First-principles data

2H-NbS2 (space group P63/mmc), +1% uniaxial strain along [11-20] by r2SCAN+D3(BJ) (remark: without LO-TO splitting) => maximum zone-center phonon frequency (no LO-TO splitting) 405 1/cm; vs experiment: unstrained NbS2 (3-layer polytype, R3m): highest zone-centre phonon = 450 cm⁻¹ (Raman spectroscopy)
Sr2Ca4TeSe5 (space group C2, No. 5), shear strain of +3.38% between the [100] and [010] directions by PBEsol (remark: without LO-TO splitting) => maximum zone-center phonon frequency (no LO-TO splitting) 228 1/cm
Sr3Sn2O7 (space group Cmcm) by r2SCAN (remark: has imaginary modes; without LO-TO splitting) => maximum zone-center phonon frequency (no LO-TO splitting) 767 1/cm
intermetallic Mg6LaHf (space group P4/mmm, No. 123) by PET-OMat-S (machine-learned potential) (remark: without LO-TO splitting) => maximum zone-center phonon frequency (no LO-TO splitting) 256 1/cm
intermetallic TiCuZnCd (space group Pmmm, No. 47) by r2SCAN (remark: without LO-TO splitting) => maximum zone-center phonon frequency (no LO-TO splitting) 263 1/cm
Mg2B (magnesium boride) (space group P-3m1, No. 164) by r2SCAN (remark: without LO-TO splitting) => maximum zone-center phonon frequency (no LO-TO splitting) 775 1/cm
ZnBiI (zinc bismuth iodide) (space group Cmcm, No. 63) by r2SCAN+D3(BJ) (remark: without LO-TO splitting) => maximum zone-center phonon frequency (no LO-TO splitting) 191 1/cm
In2TeSe (space group R-3m, No. 166) by PBEsol (remark: without LO-TO splitting) => maximum zone-center phonon frequency (no LO-TO splitting) 123 1/cm
Ba3In2O6 (barium indium oxide) (space group I4/mmm, No. 139) by HSE12 (remark: without LO-TO splitting) => maximum zone-center phonon frequency (no LO-TO splitting) 585 1/cm
intermetallic Er3Al2 (space group P42/mnm, No. 136) by r2SCAN (remark: without LO-TO splitting) => maximum zone-center phonon frequency (no LO-TO splitting) 311 1/cm
Na9Li3Fe6(PO4)8 (space group R3, No. 146) by r2SCAN+U (remark: without LO-TO splitting) => maximum zone-center phonon frequency (no LO-TO splitting) 1126 1/cm
Ca2CoO3 (calcium cobalt oxide) (space group Immm, No. 71) by r2SCAN (remark: without LO-TO splitting) => maximum zone-center phonon frequency (no LO-TO splitting) 725 1/cm
LiCaPO4 (space group P63, No. 173) by r2SCAN (remark: without LO-TO splitting) => maximum zone-center phonon frequency (no LO-TO splitting) 1142 1/cm
wurtzite CdTe (space group P63mc, No. 186), +1% (11-20) biaxial strain by Stillinger-Weber (force field) (remark: without LO-TO splitting) => maximum zone-center phonon frequency (no LO-TO splitting) 168 1/cm; vs experiment: unstrained CdTe (F-43m): highest zone-centre phonon = 141 cm⁻¹ (Raman scattering)
MgAgZn2Se4 (magnesium silver zinc selenide) (space group I-42m, No. 121) by PBEsol (remark: without LO-TO splitting) => maximum zone-center phonon frequency (no LO-TO splitting) 284 1/cm
BaCu2GeSe4 (space group I222, No. 23), -0.75% (001) biaxial strain by r2SCAN (remark: without LO-TO splitting) => maximum zone-center phonon frequency (no LO-TO splitting) 280 1/cm
RhBiSe (space group P213), at 10 GPa by HSE12s (remark: without LO-TO splitting) => maximum zone-center phonon frequency (no LO-TO splitting) 272 1/cm
Cu3IrCd8 (space group Pm-3m) by HISS (remark: without LO-TO splitting) => maximum zone-center phonon frequency (no LO-TO splitting) 169 1/cm
Hf2TiMoO8 (hafnium titanium molybdenum oxide) (space group C2/m, No. 12) by PET-OMat-S (machine-learned potential) (remark: without LO-TO splitting) => maximum zone-center phonon frequency (no LO-TO splitting) 760 1/cm
C4H3BrN2 (space group P21/c, No. 14) by PET-MAD-S 1.6+D3(BJ) (machine-learned potential) (remark: without LO-TO splitting) => maximum zone-center phonon frequency (no LO-TO splitting) 3151 1/cm
AgAuCl4 (silver gold chloride) (space group C2/c, No. 15), +2% biaxial strain in (001), no Poisson relaxation by PET-OMAD-S+D3(BJ) (machine-learned potential) (remark: without LO-TO splitting) => maximum zone-center phonon frequency (no LO-TO splitting) 347 1/cm
Sc3VO6 (scandium vanadium oxide) (space group R-3, No. 148) by PBEsol+U (remark: without LO-TO splitting) => maximum zone-center phonon frequency (no LO-TO splitting) 685 1/cm
intermetallic NbPtAl2 (space group P4/mmm, No. 123), +0.75% [001] uniaxial strain by HSE06 (remark: without LO-TO splitting) => maximum zone-center phonon frequency (no LO-TO splitting) 344 1/cm
Sn4TiS4Se6 (space group P3m1), at 1 GPa by rVV10 (remark: without LO-TO splitting) => maximum zone-center phonon frequency (no LO-TO splitting) 311 1/cm
Cd3Hg2S4Te (space group Imm2, No. 44) by PET-MAD-S 1.6 (machine-learned potential) (remark: without LO-TO splitting) => maximum zone-center phonon frequency (no LO-TO splitting) 265 1/cm
K2MgPbTe4 (potassium magnesium lead telluride) (space group I-42m, No. 121) by PET-OMAD-S (machine-learned potential) (remark: without LO-TO splitting) => maximum zone-center phonon frequency (no LO-TO splitting) 233 1/cm
SrCaFeNbO6 (space group F-43m, No. 216) by r2SCAN+U (remark: has imaginary modes; without LO-TO splitting) => maximum zone-center phonon frequency (no LO-TO splitting) 868 1/cm
SrFI (space group P4/nmm, No. 129) by r2SCAN (remark: without LO-TO splitting) => maximum zone-center phonon frequency (no LO-TO splitting) 297 1/cm
Cs2KSmCl6 (cesium potassium samarium chloride) (space group Fm-3m, No. 225) by r2SCAN+rVV10 (remark: has imaginary modes; without LO-TO splitting) => maximum zone-center phonon frequency (no LO-TO splitting) 296 1/cm
Sr6Os2ON6 (space group R-3, No. 148) by r2SCAN (remark: without LO-TO splitting) => maximum zone-center phonon frequency (no LO-TO splitting) 842 1/cm
BaSrZnWO6 (space group F-43m, No. 216) by PBEsol (remark: without LO-TO splitting) => maximum zone-center phonon frequency (no LO-TO splitting) 834 1/cm
BeZn3SeTe3 (space group Cm, No. 8) by PET-OMAD-S (machine-learned potential) (remark: without LO-TO splitting) => maximum zone-center phonon frequency (no LO-TO splitting) 444 1/cm